formula; space group; case; theory; volume [Å³/atom]; measured
3R-GaCuO2; -; under 20 GPa; LDA; 10; GaCuO2 (R-3m) at ambient pressure: volume 11.32 Å³/atom (diffraction)
KYS2; R-3m; +1.5% biaxial strain in the (0001) plane; PBEsol; 25; unstrained KYS2 (R-3m): volume 25.54 Å³/atom (293 K, diffraction)
CdAs2; I4_122, No. 98; biaxially strained by -1.6% in the (001) plane; PET-OMat-S (machine-learned potential); 26; -
Zn4MgSrP4; P2/m, No. 10; -; PBEsol; 19; -